## TiTaRe2 (space group P4mm)
r2SCAN results
average volume per atom: 15.7 Å³/atom

## MnPuF6 (space group Cmcm)
r2SCAN+U results
computed E_gap: 0.94 eV

## hexagonal Re3H (space group P6322, #182)
r2SCAN results
computed E_gap: 0.00 eV

## tetragonal YNi2Si2 (space group I4/mmm, #139), pH: 7
a Pourbaix diagram (r2SCAN, with tabulated energies of ions and oxides) results
Pourbaix decomposition energy at pH 7 and 1.23 V: 5.69 eV per atom
atomic fraction lost to dissolution or gas evolution at pH 7 and 1.23 V (excluding O and H): 100 %
volume of O-bearing solid corrosion products normalized to the volume of material consumed (pH 7, 1.23 V): 0.0

## trigonal Li2SbTe9 (space group P-3m1, #164)
r2SCAN+rVV10 results
width of the hyperbolic energy window: 0.00 eV
metric chroma (C*): 1
CIE 1976 lightness (L*): 83
CIE a*: 1
b*: 0.00
minimum principal-axis plasma energy ħω_p,min: 5.38 eV

## tetragonal CuFe2VS4 (space group P-42m, #111)
r2SCAN results
computed direct gap Eg^dir: 0.84 eV

## CeIrSb (space group Pnma)
r2SCAN results
formation energy: -0.99 eV per atom

## AgTaMo2S6 (space group Cm)
HSE06 results
magnetic moment: 0.00 Bohr magnetons per atom

## hexagonal CsHgAs (space group P63/mmc, #194)
r2SCAN+rVV10 results
magnetic moment: 0.00 Bohr magnetons per atom

## CdAs (space group P42/mnm), gap: HSE06, wavelength: 589, thickness: 500
an independent-particle absorption spectrum (r2SCAN+rVV10, shifted to HSE06's gap) results
computed optical absorption edge minus bandgap: 0.01 eV
polarization anisotropy of the absorption onset: 0.81 eV
α(589 nm): 24.49 per μm
theoretical maximum solar cell efficiency for a film 500 nm thick: 15.4 %
n at 589 nm: 3.61
birefringence value (Δn) at λ = 589 nm: 0.097

## B2 ScRu (space group Pm-3m), +1% biaxial strain in the (001) plane
PBE results
lowest q = 0 optical phonon frequency ν_opt (minus sign if imaginary): 203.1 cm^-1

## orthorhombic YCuTe2 (space group Pnma, #62)
r2SCAN results
average volume per atom: 28.4 Å³/atom

## tetragonal TiCu2Al (space group P4mm, #99)
PBEsol results
N(E) within ~0.2 eV of EF: 0.615 states/eV per atom
⟨vF⟩: 3.618 10⁵ m/s
G_Hill: 46.73 GPa
E_VRH: 126.1 GPa
c11: 165.1 GPa
c12: 125.4 GPa

## cubic ZnTe (space group F-43m, #216)
PBEsol results
longitudinal sound velocity vl (polycrystalline): 3.819 km/s
speed of sound (shear waves, polycrystal): 2.066 km/s
elastic Debye temperature θD: 226.2 K
lab value: longitudinal speed of sound 3.8 km/s (298 K), Debye temperature 225 K (cubic, single crystal)

## orthorhombic LaRe2Si2 (space group Imma, #74)
r2SCAN results
formation energy: -0.59 eV per atom

## tetragonal GdNi2Ge2 (space group I4/mmm, #139)
r2SCAN results
density: 8.65 g/cm³
decomposition energy ΔEd (compound minus competing phases): -43 meV/atom
cohesive energy: 4.91 eV per atom
density of states at the Fermi level: 0.66 per eV per atom